Calculated properties

## CoRh2W (space group Amm2)
DFT (r2SCAN) results
magnetic moment: 0.00 μB per atom

## GeScSe3 (space group Cmc21), -0.5% biaxial strain in the (010) plane
rev-vdW-DF2 results
density of states within about 0.2 eV of the Fermi level: 0.275 states/eV per atom

## rutile TaO2 (space group P42/mnm)
vdW-DF-cx results
theoretical band gap: 0.00 eV
experimental value: TaO2 (P42/mnm): band gap 0.3 eV (film, spectroscopic ellipsometry)

## AlTe (aluminium monotelluride) (space group P63/mmc), at 600 K
r2SCAN+rVV10 results
median speed (heat carriers along the best direction): 1.7 km/s
median lifetime (heat carriers along the best direction): 22 ps

## Sc2GeSe4 (space group C2/m)
DFT (PBEsol) results
remark: doubtful
mean electronic relative permittivity: 13.39
mean lattice thermal conductivity at 300 K: 1.659 W/(m K)
mean lattice thermal conductivity at 300 K with a single isotope of each element: 1.668 W/(m K)
long-wavelength refractive index (mean over directions): 3.659

## Ta2O5 (tantalum(V) oxide) (space group Pbam), conduction-band electrons
r2SCAN + SOC results
Seebeck coefficient at 300 K (doping 1e+18 per cm³): -511 μV/K
Seebeck coefficient at 300 K (doping 1e+19 per cm³): -315 μV/K
Seebeck coefficient at 300 K (doping 1e+20 per cm³): -139 μV/K
Seebeck coefficient at 300 K (doping 1e+21 per cm³): -53 μV/K

## scheelite SrWO4 (space group I41/a), Cl on O's site
r2SCAN with HSE06 band edges results
transition level above valence band (+1/0): 3.97 eV
transition level below conduction band (+1/0): 2.07 eV

## Cs3Ac3USe8 (space group R-3m)
r2SCAN+rVV10 results
formation energy: -1.97 eV per atom

## Cu(NH3)2Br (space group C2/c)
r2SCAN and r2SCAN+rVV10 results
highest polar longitudinal frequency: 3434 cm-1

## Cu3MnTi8 (space group P4/mmm)
DFT (r2SCAN) results
resistivity times mean free path along worst axis: 43.2 ×10⁻¹⁶ Ω m²
spin polarisation of current: 4 %

## InY2Zn (space group P4/mmm), +1.2% uniaxial strain along [001]
DFT (PBEsol) results
volume: 23.7 Å³ per atom

## MoO12Sc6 (space group R-3), Sc self-interstitial (Sc_{i})
r2SCAN with HSE06 band edges results
remark: further charges may be stable
transition level above valence band (+3/+2): 3.00 eV
transition level below conduction band (+3/+2): 0.80 eV
transition level above valence band (+2/+1): 3.57 eV

## Al12Ti (space group Im-3)
DFT (r2SCAN) results
nearest neighbours (Ti–Al): 2.74 Å

## Ge2Te3 (space group P-31m)
r2SCAN+rVV10 results
percent change of axes for 1 percent of volume (a): 0.16
percent change of axes for 1 percent of volume (c): 0.68

## GeRh3Ti2 (space group Cmmm)
DFT (r2SCAN) results
interband ε2 (3 eV): 25
interband ε2 (5 eV): 11

## amorphous Si61Ca15Mg13B11 oxynitride with 45% N
r2SCAN+rVV10 results
remark: a learned potential made the glass
mean Born charge (B): 1.87 e
mean Born charge (Ca): 2.41 e
mean Born charge (Mg): 2.05 e
mean Born charge (N): -2.17 e
mean Born charge (O): -1.87 e
mean Born charge (Si): 3.11 e